Computed values

Task: estimate the r²SCAN with spin–orbit coupling result for Ta3Ru5B2 (space group P4/mbm) (remark: The undoped crystal's own electrons and holes change the coefficient by 10 μV/K or more up to 10²¹ per cm³ at 300 K, up to 10²¹ at 600 K and up to 10²¹ at 900 K, and the second set's often at heavier doping and lower temperature too. Those values, of which some even have their sign reversed, hang on the overlap, and on giving electrons and holes the same relaxation time. r2SCAN can close a real gap. HSE06 gives these bands no gap).
Answer: undoped conductivity over relaxation time (a, 300 K) 14 ×10¹⁸ per Ω m s, undoped conductivity over relaxation time (a, 600 K) 15 ×10¹⁸ per Ω m s, undoped conductivity over relaxation time (a, 900 K) 16 ×10¹⁸ per Ω m s, undoped conductivity over relaxation time (c, 300 K) 390 ×10¹⁸ per Ω m s, undoped conductivity over relaxation time (c, 600 K) 390 ×10¹⁸ per Ω m s and undoped conductivity over relaxation time (c, 900 K) 390 ×10¹⁸ per Ω m s

Q: What does r²SCAN give for Na2Zn3F8 (space group C2/m)?
A: The bulk modulus is 56 GPa.

Task: estimate the r²SCAN result for SrSb2O6 (strontium metaantimonate) (space group #193) (T = 600 K).
Answer: median free path (heat carriers) 20 nm, median speed (heat carriers) 2.9 km/s and median lifetime (heat carriers) 7.3 ps

Task: estimate the r²SCAN+rVV10 result for Au3Bi6Pt (space group #14).
Answer: states at the Fermi level 0.41 per eV per atom

Q: What does r²SCAN+rVV10 give for CN3P (space group #155)?
A: The density is 2.81 g/cm³, the energy above competing phases is 259 meV/atom and the cohesive energy is 5.13 eV/atom.

Task: estimate the r²SCAN result for TiSi(010)/Si(110) contact with As dopant atoms on interfacial Si sites (1.59×10¹⁴/cm²) (remark: an idealized interface; this method failed its lab check).
Answer: shift of the electron barrier (doped less clean) 0.02 eV

Task: estimate the TPSS result for GaMg (space group #187).
Answer: volume 19.6 Å³ per atom
Experimentally, GaMg (I41/a) has a volume of 19.16 Å³/atom (diffraction).

Q: What does r²SCAN give for AgO4Te (space group #14)?
A: The volume is 11.9 Å³ per atom.

Q: What does r²SCAN+rVV10 give for K2P2S6 (space group #71) (remark: without LO-TO splitting)?
A: The highest zone-center phonon frequency is 667 cm⁻¹.

Task: estimate the r²SCAN result for Cr4MgS8 (space group #216).
Answer: plasma frequency 0.42 eV, rms Fermi velocity 0.99 ×10⁵ m/s, resistivity times mean free path 357 ×10⁻¹⁶ Ω m² and spin polarisation of current 100 %

Task: estimate the HSE06 with spin–orbit coupling result for alpha-sodium disulfide.
Answer: undoped conductivity over relaxation time (a, 900 K) 1.8e-05 ×10¹⁸ per Ω m s and undoped conductivity over relaxation time (c, 900 K) 0.00027 ×10¹⁸ per Ω m s

Task: estimate the r²SCAN result for BrI6Rb (space group #166).
Answer: mean electron effective mass 0.29 electron masses

Task: estimate the r²SCAN+rVV10 result for Ag2BaSe2SiTe2 (space group #42).
Answer: formation energy -0.76 eV per atom

Task: estimate the r²SCAN result for Cr4GaMo (space group #216).
Answer: shear modulus 103 GPa, Young's modulus 270 GPa, Poisson ratio 0.31, density 8.19 g/cm³, hydrostatic bulk modulus 240 GPa and universal anisotropy index 0.06

Task: estimate the r²SCAN result for Cu2InLa2Rh5 (space group #127).
Answer: field gradient Vzz (La) 5.18 ×10²¹ V/m², field gradient's asymmetry (La) 0.11, quadrupole coupling size (La) 25.8 MHz, highest NQR line (La) 5.53 MHz, field gradient Vzz (Cu) -6.93 ×10²¹ V/m² and field gradient's asymmetry (Cu) 0.54

Task: estimate the r²SCAN shifted to the HSE06 gap result for Cd2Na3O6Ru (space group #12).
Answer: refractive index at 589 nm (perpendicular to the ab plane) 2.17, refractive index at 589 nm (at 17° from b) 2.50 and refractive index at 589 nm (at 17° from a) 2.61